First-principles data

Experimentally, Cs4PbBr6 (R-3c) has a highest zone-centre phonon of 126 cm⁻¹ (film, Raman spectroscopy). r2SCAN predicts that rhombohedral tetracesium lead hexabromide (remark: without LO-TO splitting) has a highest zone-center phonon of 122 cm⁻¹.

PBEsol predicts that In3Ru (space group P42/mnm, No. 136) ([001]–[110] shear strain: +3.6%) has a lowest optical phonon at the zone centre (negative if imaginary) of 47.35 cm⁻¹.

r2SCAN predicts that the (001) surface of Cs2TeO4 (space group Pnma) has a surface energy of 0.2 J/m².

r2SCAN+rVV10 gives Ba2CaTe3 (space group P-3m1) a mean on site force constant (Ba) of 65 N/m, a mean on site force constant (Ca) of 51 N/m and a mean on site force constant (Te) of 60 N/m.

r2SCAN+D3(BJ) predicts that CSe2W2 (space group R-3m, No. 166) has a theoretical band gap of 0.0 eV.

LDA gives Al3MnRh2 (space group P4/mmm, No. 123) a magnetic moment of 0.3 μB per atom.

When C20H12F6O4 (P-1) is measured, the volume is 10.50 Å³/atom (203 K, diffraction). r2SCAN+rVV10 predicts that C20H12F6O4 (space group P-1, No. 2) has a volume of 10 Å³ per atom.

r2SCAN+rVV10 predicts that Sn3TeSe8 (space group R-3m) (at 600 K) has a median speed (heat carriers along the worst direction) of 1.1 km/s and a median lifetime (heat carriers along the worst direction) of 26 ps.

r2SCAN gives Al2Cr3N6 (space group P6322, No. 182) a shear modulus of 212 GPa and a Young's modulus of 499 GPa.

r2SCAN predicts that AgAl2CuSe4 (space group I-42m, No. 121) (for T = 300 K) has a lattice thermal conductivity (a) of 2.6 W/(m K), a lattice thermal conductivity (b) of 2.6 W/(m K) and a lattice thermal conductivity (c) of 1.7 W/(m K).

an optimally tuned hybrid with spin-orbit coupling gives Au2S4SnSr (space group I222, No. 23) a theoretical band gap of 2.1 eV.

r2SCAN+U shifted to the HSE06 gap gives MoO6ScSr2 (space group P-1, No. 2) a refractive index at long wavelengths of 2.22, an electronic permittivity of 4.93, a refractive index at 589 nm of 2.31, a birefringence at long wavelengths of 0.063, a birefringence at 589 nm of 0.067 and an onset of direct absorption at 1 per μm of 2.79 eV.